First-principles data

Formula, Space group, System, Theory, Remark, Result, measured
Y2Mn2Si2C, C2/m, -, DFT-r2SCAN, "metallic, and in good metals electrons carry most of the heat", bulk over shear modulus 1.47; longitudinal sound speed 6.09 km/s; transverse sound speed 3.64 km/s; mean sound speed 4.02 km/s; Debye temperature 471 K; minimum lattice thermal conductivity 1.1 W/(m K), -
Sr2CuHfSe5, Cmc21, -, r²SCAN+rVV10, -, field gradient Vzz (Cu) -2.59 ×10²¹ V/m²; field gradient's asymmetry (Cu) 0.66; quadrupole coupling size (Cu) 13.8 MHz; highest NQR line (Cu) 7.36 MHz; field gradient Vzz (Hf) -12.0 ×10²¹ V/m²; field gradient's asymmetry (Hf) 0.24, -
Y6O5F8, C222, -, DFT-r2SCAN, -, calculated band gap 5.53 eV, -
CsVSe3, C2221, -, DFT-PBEsol, without LO-TO splitting, top optical phonon 381 cm⁻¹, -
Bi3AsTe3, P21/m, -, r²SCAN+rVV10, -, shear modulus 18.3 GPa; Young's modulus 45.3 GPa; Poisson ratio 0.24; density 7.70 g/cm³; hydrostatic bulk modulus 27.2 GPa; universal anisotropy index 1.1, -
Ti3Mn, Cmcm, -, DFT-r2SCAN, -, resistivity times mean free path along worst axis 17.6 ×10⁻¹⁶ Ω m²; spin polarisation of current 44 %, -
niobium pentafluoride, C2/m, -, RPBE, it relaxed far from the starting structure, calculated band gap 4.89 eV, -
PbPdIrO6, P-31c, -, DFT-r2SCAN, -, electron mass (in the ab plane) 10 m_e, -
Au2(SeO3)2(SeO4), Cmc21, -, DFT-HSE06, -, calculated band gap 2.67 eV, -
CaAgInF6, P42nm, -, DFT-r2SCAN, signs depend on the cell's orientation, Pockels coefficient (r13) 0.51 pm/V; Pockels coefficient (r51) 0.50 pm/V; Pockels coefficient (r33) -0.35 pm/V, -
Y2NiF8, C2/m, -, HSE03, -, largest spin moment on one atom 1.792 μB, -
BaZn2Si2O7, Cmcm, -, DFT-HSE06, -, calculated band gap 5.27 eV, -
RaSc2(SeO3)4, P-1, -, DFT-r2SCAN, -, mean Bader charge (Ra) 1.75 e; mean Bader charge (Sc) 2.18 e; mean Bader charge (Se) 2.09 e; mean Bader charge (O) -1.20 e, -
cristobalite-type boron phosphate, -, -, DFT-HSE06, -, calculated band gap 9.48 eV, -
Ge3(PO4)F3 (1-11) surface, P1, "O (out of OF) termination above GeOF, from the bulk band edges", DFT-HSE06, -, surface electron affinity 2.54 eV, -
Ca2AuO2I, R-3m, -, DFT-PBEsol, -, mean electron mass 0.54 electron masses, -
CaCrO3, P-1, -, DFT-HSE06, -, sizes of the largest moments within atomic spheres (Cr) 1.71 μB, "CaCrO3 (perovskite, Pnma): ordered moment = 1.2 μB (for Cr, quoted experimental value)"
ZrMoAl6, P4/mmm, -, DFT-r2SCAN, -, surface energy of the lowest termination of the easiest face 1.43 J/m²; work function of the lowest termination of the easiest face 4.19 eV, -
CsHgZnCl5, C2/c, -, r²SCAN+rVV10, -, energy above hull 38 meV/atom; cohesive energy 2.67 eV/atom; density 4.09 g/cm³; formation energy with spin-orbit coupling -1.443 eV/atom, -
TlRu2O8, C2/m, -, DFT-r2SCAN, -, states at the Fermi level per eV per atom of its element (Tl 6s) 0.020; states at the Fermi level per eV per atom of its element (Tl 6p) 0.17; states at the Fermi level per eV per atom of its element (Ru 4d) 1.21; states at the Fermi level per eV per atom of its element (O 2p) 0.47, -
C14H8Cd3N10S6, P-1, -, r²SCAN+rVV10, -, elastic constant (C44) 7.5 GPa; elastic constant (C55) 9.3 GPa; elastic constant (C66) 7.5 GPa; elastic constant (C14) -2.2 GPa; elastic constant (C15) 0.7 GPa; elastic constant (C16) -1.8 GPa, -
CaIrGaSn, Cmc21, -, DFT-r2SCAN, -, quadrupole coupling size (Ga) 37.1 MHz; highest NQR line (Ga) 18.6 MHz; field gradient Vzz (Sn) 12.6 ×10²¹ V/m²; field gradient's asymmetry (Sn) 0.13, -
Ca2RuB10, Pbam, -, DFT-r2SCAN, -, net moment 0.00 μB per atom, -
Y(SeO3)F, P21/m, "F on O's site, site 2e at 0.08 0.25 0.48", r²SCAN with HSE06 band edges, -, unpaired electrons (charge +1) 0.00; unpaired electrons (charge 0) 1; unpaired electrons (charge -1) 0.00, -
Ca3Ir(CN)3, P63/m, -, r²SCAN shifted to the HSE06 gap, -, refractive index at long wavelengths 2.55; electronic permittivity 6.48; refractive index at 589 nm 2.93; birefringence at long wavelengths 0.602; birefringence at 589 nm 0.972; onset of direct absorption at 1 per μm 2.30 eV, -
Ag2ZnAlS4, I-4, -, DFT-r2SCAN, -, energy of formation -0.65 eV per atom, -
AgInF4, Cmmm, -, DFT-r2SCAN, has imaginary modes, static permittivity 6.5, -
Na3CuCl4, I-42m, -, PET-OMat-S (machine-learned potential), -, lowest optical phonon at the zone centre (negative if imaginary) 47.06 cm⁻¹, -
Li5Mn2CrTi2O10, C2/m, -, r²SCAN+U, -, largest atomic moment 4.06 μB; magnetisation 0.00 T; lead of parallel spins over the best other order -49 meV per magnetic atom, -
V4FeRu, P4/mmm, -, DFT-r2SCAN, -, colour CIELAB (L*) 82; colour CIELAB (a*) 0.00; colour CIELAB (b*) -1; colour CIELAB (C*) 1, -
SrPbBr4, P2/m, -, r²SCAN shifted to the HSE06 gap + spin-orbit coupling, -, onset of direct absorption at 1 per μm 3.65 eV; calculated onset above band gap 0.15 eV; onset of direct absorption at 10 per μm 3.81 eV; direct absorption at 589 nm 0.00 per μm; efficiency of an ideal solar cell 0.5 μm thick by direct absorption 0.7 %, -
tungsten difluoride dioxide, Pmc21, -, r²SCAN+rVV10, elastically unstable, density 4.39 g/cm³, -